Calculated properties

DFT-PBE run on AlFeNa2O4 (Pc, #7) finished: magnetic moment per atom = 0.0 μB/atom
HSE (33% exact exchange) defect energies in mass action run on GaP, doped with 10^18.3 cm⁻³ Zn, grown at 800 °C with anion share 0.5 and 10^−1.5 bar of hydrogen, annealed at 625 °C (remark: in holes, at the solubility limit) finished: log10 of the doping limit in cm⁻³ = 18.96
r²SCAN+rVV10 run on ThAgKCl6 (P-3, #147) finished: enthalpy of formation = -2.1 eV/atom
DFT-PBEsol run on Pt2Si (I4/mmm, #139), pressurized to 2.5 GPa finished: bulk modulus B = 243 GPa
GW (G₀W₀@PBE) run on wurtzite AlN (P6_3mc, #186), (0001) biaxial strain, ε = -0.5% finished: calculated Eg^dir = 5.880 eV [experiment: unstrained AlN (hexagonal, P63mc): band gap = 6.28 eV (0 K)]
r²SCAN+U run on CoNi3O4 (Pm-3m, #221) finished: theoretical density = 6.69 g/cm3, energy relative to competing phases = 7 meV per atom
DFT-r2SCAN run on IrCaLi (F-43m, #216) finished: theoretical density = 6.13 g/cm3, energy relative to competing phases = 453 meV per atom, atomization energy per atom = 3.49 eV/atom
r²SCAN+D3(BJ) run on ZnPS3 (C2/m, #12), 2D sheet, 2 layers thick finished: cleaving energy = 0.3 J/m2
r²SCAN+rVV10 run on AcLiSb2Se (Cm, #8) finished: enthalpy of formation = -1.2 eV/atom
DFT-r2SCAN run on Cs4CoO2F3 (P4/nmm) finished: theoretical density = 5.00 g/cm3, energy relative to competing phases = 61 meV per atom, atomization energy per atom = 3.81 eV/atom
PBE+D3(BJ) run on cubic BN, (001) biaxial strain, ε = +0.5% finished: atomic volume = 6 Å3/atom [experiment: unstrained BN (F-43m): volume = 5.91 Å³/atom (diffraction)]
DFT-PBE run on AlInCu (F-43m, #216), (110) slab, 4.3 Å slab finished: calculated energy gap = 0.0 eV
r²SCAN+U run on Cs2RbCoF6 (Fm-3m), no spin finished: calculated min. direct gap = 3.91 eV
DFT-PBE run on AgCs2Sb (Cmcm, #63) finished: enthalpy of formation = -0.4 eV/atom
HSE06@PBE run on GaBP2 (P3m1, #156), (0001) biaxial strain, ε∥ = +3%, ε⊥ = 0 finished: calculated Eg^dir = 1.548 eV
DFT-r2SCAN run on MnAcC (P4/nmm, #129) finished: largest atomic magnetic moment = 2.99 μB, μ_0M_s = 0.00 T, absolute value of the spin polarization at EF = 0.0 %, min(E_non-FM) − EFM = -81 meV per magnetic atom